Q: What does GW (G0W0@r2SCAN) give for YScN2 (P4/mmm)?
A: The calculated least direct gap is 1.08 eV, the quasiparticle weight at valence top is 0.73, the quasiparticle weight at conduction bottom is 0.77, the calculated band gap with spin-orbit coupling is 1.06 eV and the calculated least direct gap with spin-orbit coupling is 1.06 eV.

Task: estimate the HSE06 result for Li2TiSnO2(AsO4)2 (P21/m).
Answer: calculated least direct gap 4.77 eV

Q: What does r2SCAN, corrected for spin-orbit coupling give for rhombohedral Bi2Se3?
A: The calculated least direct gap is 0.22 eV.
Experimentally, Bi2Se3 (R-3m) has a band gap of 0.27 eV (tetradymite, 298 K).

Task: estimate the HSE06 result for Na2MgNb4O8 (P2/m, #10).
Answer: calculated least direct gap 2.34 eV, density 5.79 g/cm³ and energy above competing phases 8 meV/atom

Task: estimate the HSE06 result for Zn3P2 (Ia-3, #206).
Answer: calculated least direct gap 1.12 eV and calculated band gap with spin-orbit coupling 1.11 eV
Measurements on Zn3P2 (P42/nmc) find a band gap of 1.5 eV and a band gap of 1.51 eV (300 K).

Task: estimate the HSE06 result for Pr2W3O12 (C2/c) (remark: 4f levels left out).
Answer: calculated least direct gap 5.37 eV

Q: What does HSE06 give for CuP3O9 (P2_12_12_1, #19)?
A: The calculated least direct gap is 2.31 eV.

Q: What does HSE06 give for BiTeI (P3m1, #156)?
A: The calculated least direct gap is 1.73 eV, the calculated band gap with spin-orbit coupling is 0.44 eV and the calculated least direct gap with spin-orbit coupling is 0.46 eV.
When BiTeI (P3m1) is measured, the optical gap is 0.39 eV (295 K, absorption). When BiTeI (P-3m1) is measured, the band gap is 0.38 eV.